With r2SCAN, we obtain for KPdH2 (P4/mmm) a volume of 14.1 Å³ per atom. With LDA (VWN), we obtain for the (110) surface of FeCu (P4/mmm) (3.5 Å film) a magnetization M of 1.42 μB per atom. Measurements on ZnS (F-43m) find a highest zone-centre phonon of 278 cm⁻¹ (at 16 K, by Raman scattering). With PBEsol, we obtain for zinc-blende ZnS (remark: without LO-TO splitting) a maximum zone-center phonon frequency (no LO-TO splitting) of 280 cm⁻¹. Calculations on UHf4N5 (I4/m, No. 87) with r2SCAN yield a formation energy of -1.79 eV/atom. With PBE, we obtain for WVSi2 (Pmm2) (+2.4% biaxial strain in the (010) plane) a maximum first-shell bond length around vanadium of 2.499 Å and a strain perpendicular to the (010) plane of -2.660 %. With a calculation of masses (PBEsol's bands fitted to HSE06's, with spin-orbit coupling), we obtain for ZrSeS2 (Pm, No. 6) (carriers: electrons) a smallest principal electron effective mass (HSE06) of 0.10 m_0, a me* (HSE06, heaviest direction) of 22.83 m_0, an electron density-of-states effective mass (HSE06) of 1.41 m_0, an assured DOS mass md* for electrons from HSE06 of 0.98 m_0, a Nv*K* (electrons, HSE06) of 11.0 and an assured HSE06 conduction-band complexity factor of 6.4. With BLYP, we obtain for In3P2Sb (Imm2, No. 44) (+4.5% shear strain between [010] and [100]) an energy difference ΔE with respect to the unstrained lattice of 3.409 meV atom⁻¹ and a shearing stress of 0.764 GPa. With r2SCAN+rVV10, we obtain for RaSrMg2S4 (Cm, No. 8) a volume of 25.5 Å³ per atom. Calculations on YTe (P-6m2, No. 187) with PBEsol yield a bulk resistivity × MFP, basal plane of 11.92 10⁻¹⁶ Ω m² and a product of resistivity and electron mean free path along the c direction of 15.39 10⁻¹⁶ Ω m². Calculations on the 3R-AgScO2(01-12) surface with r2SCAN+rVV10 yield an E_vac − E_VBM of 5.45 eV. With SevenNet-0 (machine-learned potential), we obtain for WMo2N3 (C2/m) (-2.4% uniaxial strain along [001]) an energy difference ΔE with respect to the unstrained lattice of 12.22 meV atom⁻¹ and a uniaxial stress σ (positive in tension) of -15.18 GPa. Calculations on LiSrP (Pnma) with LAK yield a formation energy of -1.09 eV/atom.